Al₂AsSb (P4̄m2) ((001) biaxial strain, ε = -2.4%) was studied in HSE06, where its calculated smallest direct gap equals 1.366 eV, its energy relative to the unstrained cell equals 9.984 meV/atom and its mean in-plane stress, positive in tension equals -2.704 GPa.
Y2CN2O2 (P63/mmc) (+0.75% uniaxial strain along [0001]) was studied in DD-r2SCANH, where its calculated smallest direct gap equals 6.225 eV.
Within HSE06, Li2Ga2STe3 (C2) is found to have a calculated smallest direct gap of 2.741 eV and a hole mass (harmonic mean over directions) of 0.430 m_e.
InAl₅As₃P₃ (P3m1) (-3% (0001) biaxial strain, out-of-plane dimension fixed) was studied in rev-vdW-DF2, where its calculated smallest direct gap equals 1.262 eV.
Within HSE06, GaAl₂N₃ (gallium aluminum nitride) (I4/mmm) (under 10 GPa) is found to have a calculated smallest direct gap of 5.387 eV. When GaAl2N3 (alloy, P63mc) is measured, the band gap is 4.87 eV (film, optical transmittance and reflectance).
W₃Se₄STe (Cm) (under 1 GPa) was studied in r2SCAN+D3(BJ), where its calculated smallest direct gap equals 1.713 eV.
Within HSE06, Mg5S3SeTe (Imm2) is found to have a calculated smallest direct gap of 2.817 eV, a shear modulus (Hill average) of 18.08 GPa, a Young's modulus (Hill average) of 48.58 GPa, a Poisson's ratio (Hill average) of 0.343, a longitudinal speed of sound in a polycrystal of 5.224 km/s and a transverse speed of sound in a polycrystal of 2.551 km/s.
NbPtAl (F-43m) was studied in HSE06 (remark: doubtful), where its calculated smallest direct gap equals 0.694 eV.